Computed values

According to hybrid DFT (HSE06), an O_{i} center in 3R-ScAgO2 has a trap level Et − Ev (+1/0) of 0.39 eV, a donor ionization energy (+1/0) of 3.13 eV, an acceptor ionization energy (0/-1) of 1.45 eV, a trap depth Ec − Et (0/-1) of 2.06 eV, a trap level Et − Ev (-1/-2) of 2.40 eV and a trap depth Ec − Et (-1/-2) of 1.11 eV.
At the r²SCAN+U level, VFeEu2O6 (No. 14) (remark: One compound that might be among its lowest competing phases, EuFe5O7 (structure by analogy, space group Cmcm, with 26 atoms in its primitive cell), went uncalculated, so the energy above the hull may be too low) shows a convex hull distance ΔE_hull of 0.0 meV per atom.
At the DFT (r2SCAN) level, EuHg (R-3m) shows a density of states within about 0.4 eV of the Fermi energy of 2.742 states/eV per atom, a spin polarization ratio near the Fermi energy of 77.08 %, a maximum site-projected spin moment of 6.612 Bohr magnetons and a ΔE relative to the CsCl-type structure of 167.2 meV per atom.
According to hybrid DFT (HSE06), MgHg2Te3 (Cmc21) has a softest optical mode frequency at q = 0 (negative if unstable) of 23.14 cm-1.
In the lab, ZnTe (F-43m) shows an electron mass of 0.13 m_e. According to LDA (VWN), wurtzite ZnTe (No. 186) has an average electron effective mass of 0.07 m0.
According to r²SCAN+U, Mo3Ni2O8 (No. 186) has a density of 6.23 g/cm^3 and an energy relative to competing phases of 127 meV per atom.
At the r²SCAN with HSE06 band edges level, a Si_{S} center in Cu2SiS3 (No. 36) (site 4a at 0 0.34 0.84) (remark: further charges may be stable) shows a trap depth Ec − Et (0/-1) of 1.33 eV, a trap level Et − Ev (-1/-2) of 1.90 eV and a trap depth Ec − Et (-1/-2) of 0.49 eV.
According to r²SCAN+rVV10 shifted to the HSE06 gap, Rb2PuI6 (P-1) has a theoretical optical absorption onset relative to Eg of 0.04 eV, an E_onset (direct absorption, α = 10/μm) of 1.93 eV, an α_direct at λ = 589 nm of 13 per μm and a photovoltaic efficiency limit of a 0.5 μm film from direct optical transitions of 30.5 %.